Computed values

Q: What does r²SCAN shifted to the HSE06 gap+SOC give for B3 Ba3 Bi1 O9 (R$\bar{3}$, No. 148)?
A: The n(E ⊥ c) at 589 nm is 1.92 and the c-axis refractive index at 589 nm is 1.97.

Q: What does r²SCAN+rVV10 give for C$_{10}$H$_8$F$_3$NO (P$\bar{1}$, No. 2)?
A: The modulus of elasticity in shear is 4.9 GPa, the elastic modulus (E) is 12.9 GPa, the Poisson's coefficient ν is 0.32, the density ρ is 1.67 g/cm³, the incompressibility K is 11.2 GPa and the universal elastic anisotropy index is 6.0.

Q: What does r2SCAN meta-GGA give for Ca1 Cs2 O12 P4 (I$\bar{4}$, No. 82)?
A: The E$_{hull}$ is 34 meV per atom, the cohesive energy per atom is 5.25 eV/atom and the density ρ is 3.33 g/cm³.

Task: estimate the r²SCAN+rVV10 result for pyrite-type Ir$_3$Te$_8$ (R$\bar{3}$, No. 148).
Answer: elastic stiffness C15 -1.9 GPa

Task: estimate the r2SCAN meta-GGA result for Ni4 P4 V5 (I4/m, No. 87).
Answer: density ρ 6.74 g/cm³, E$_{compound}$ − E$_{competing}$ phases -19 meV per atom, cohesive energy per atom 5.08 eV/atom and electronic density of states at the Fermi level N(E$_F$) 0.58 per eV per atom

Q: What does r2SCAN meta-GGA give for ScNb3In2C2 (P3m1)?
A: The formation enthalpy is -0.60 eV/atom.

Task: estimate the r2SCAN meta-GGA result for SnO2 (Pmn21) (remark: doubtful: this method may have relaxed the cell to another structure than the given one).
Answer: calculated lowest direct bandgap 1.564 eV
Experimentally, SnO2 (P42/mnm) has a band gap of 3.6 eV (300 K, optical).

Task: estimate the r²SCAN+rVV10 result for Gd1 La3 O1 (Pm$\bar{3}$m, No. 221).
Answer: lanthanum 5d occupation number per atom 2.1, centre of gravity of the occupied La 5d states with respect to the Fermi energy -1.25 eV, lanthanum 4f occupation number per atom 0.1, centre of gravity of the occupied La 4f states with respect to the Fermi energy -1.74 eV, gadolinium 5d occupation number per atom 2.0 and centre of gravity of the occupied Gd 5d states with respect to the Fermi energy -0.92 eV

Task: estimate the r²SCAN+rVV10 result for claudetite II (As2O3) (P21/c).
Answer: effective hole mass for density of states calculations 1.7 m_e, effective density of states in the valence band at 300 K 5.7e+19 cm⁻³ and energy offset between the first and second valence bands 0.26 eV

Task: estimate the r²SCAN+SOC result for Cr1 Hg5 O6 (C2/c, No. 15).
Answer: hole-band spin splitting 0.00 meV, valence-band spin-splitting coefficient α 0.00 eV Å, magnitude of the conduction-band spin splitting 0.00 meV and spin-splitting strength α in the conduction band 0.00 eV Å

Task: estimate the r²SCAN+SOC result for electrons in CuGaTe2 (R3m) (remark: The undoped crystal's own electrons and holes change the coefficient by 10 μV/K or more up to 10²⁰ per cm³ at 300 K, up to 10²⁰ at 600 K and up to 10²¹ at 900 K, and the second set's often at heavier doping and lower temperature too. Those values hang on the overlap, and on giving electrons and holes the same relaxation time. r2SCAN can close a real gap. HSE06 gives these bands no gap).
Answer: S (600 K, doping 1e+18 cm⁻³) -38 μV/K, S (600 K, doping 1e+19 cm⁻³) -39 μV/K, S (600 K, doping 1e+20 cm⁻³) -46 μV/K and S (600 K, doping 1e+21 cm⁻³) -58 μV/K

Q: What does r2SCAN meta-GGA give for Ca1 Pd1 Sr1 (Pnma, No. 62)?
A: The reflectance trough wavelength is 450 nm and the dip reflectivity R$_{dip}$ is 36 %.